First-principles data

According to r2SCAN meta-GGA, Sr2Au6Al (Fm-3m, no. 225) has an energy of formation of -0.6 eV per atom.
At the r2SCAN meta-GGA level, CsPbNpO6 (Imma) shows an energy of formation of -2.0 eV per atom.
According to r²SCAN+rVV10, KBa3US6 (R-3c, no. 167) has an energy of formation of -2.2 eV per atom.
According to r2SCAN meta-GGA, Co7Pt6 (R-3m, no. 166) has an energy of formation of -0.1 eV per atom.
According to PET-OMAD-S (machine-learned potential), PdTe (Fm-3m, no. 225) has an energy of formation of -0.3 eV per atom. In experiments on PdTe (P63/mmc), the formation enthalpy is -39 kJ/mol (298 K).
According to r2SCAN meta-GGA, HfPt2Ge3 (Pm, no. 6) has an energy of formation of -0.3 eV per atom.
At the r²SCAN+rVV10 level, PAt3O4 (P-1, no. 2) shows an energy of formation of -1.1 eV per atom.
According to DFT (PBEsol), ZnZr (P4/nmm) has an energy of formation of -0.2 eV per atom.
According to PET-OMat-S (machine-learned potential), TiCoSi (P-62m, no. 189) has an energy of formation of -0.8 eV per atom.
According to r²SCAN+rVV10, RuTaO5 (P21/c, no. 14) has an energy of formation of -2.1 eV per atom.
At the r2SCAN meta-GGA level, AgCdAlTe3 (C2221, no. 20) shows an energy of formation of -0.5 eV per atom.
At the MACE-MPA-0 (machine-learned potential) level, CaZnCu (P4/nmm) shows an energy of formation of -0.2 eV per atom.
According to r²SCAN+rVV10, K3RaBr4 (P63/mmc, no. 194) has an energy of formation of -1.9 eV per atom.
At the DFT-LDA level, Ba6BiB3S12 (P21/c, no. 14) shows an energy of formation of -1.5 eV per atom.
At the PET-OMat-S (machine-learned potential) level, TiVC (P21/m, no. 11) shows an energy of formation of -0.6 eV per atom.
At the BLYP level, Ba4CaTe5 (I4/mmm, no. 139) (remark: doubtful: it includes the strain energy of another functional's geometry) shows an energy of formation of -1.8 eV per atom.
According to r2SCAN meta-GGA, CoBe2 (Cmmm, no. 65) has an energy of formation of -0.2 eV per atom.
According to r2SCAN meta-GGA, Zr19N20 (P21/m, no. 11) has an energy of formation of -1.9 eV per atom.
According to r²SCAN+rVV10, CH6CdI3N3 (P21/c) has an energy of formation of -0.4 eV per atom.
At the r2SCAN meta-GGA level, ZnTi5N6 (C2/m) shows an energy of formation of -1.6 eV per atom.
At the optB88-vdW level, Li2ScO6Cl (R-3) shows an energy of formation of -1.4 eV per atom.
According to r²SCAN+rVV10, Bi2SnTe5 (C2/m) has an energy of formation of -0.2 eV per atom.
According to r2SCAN meta-GGA, a random alloy of Cu2ZnSi0.25Ge0.75S4 (Pmn21) has an energy of formation of -0.6 eV per atom.
At the r2SCAN meta-GGA level, LiV2N3 (Cmcm, no. 63) shows an energy of formation of -1.1 eV per atom.
According to RPA@r²SCAN, Be5Zr (P6/mmm, no. 191) has an energy of formation of -0.3 eV per atom.
At the vdW-DF2 level, L21 Ni2MnIn shows an energy of formation of 0.0 eV per atom. In the lab, it shows a formation enthalpy of -97.99 kJ/mol (298 K, direct reaction calorimetry).
According to BEEF-vdW, HfPd2Cu (Pmmn) has an energy of formation of -0.6 eV per atom.
At the r2SCAN meta-GGA level, Sc6Zn5Ga (Cmmm, no. 65) shows an energy of formation of -0.5 eV per atom.
According to r2SCAN meta-GGA, LaCo2Zn (R-3m, no. 166) has an energy of formation of -0.1 eV per atom.
According to r²SCAN+rVV10, C13H9ClOS (P21, no. 4) has an energy of formation of 0.0 eV per atom.
According to r2SCAN meta-GGA, ScPtAl5 (P4/mmm, no. 123) has an energy of formation of -0.7 eV per atom.
According to rSCAN, Zr2Ti3Ir (R-3m, no. 166) (remark: doubtful: it includes the strain energy of another functional's geometry) has an energy of formation of -0.5 eV per atom.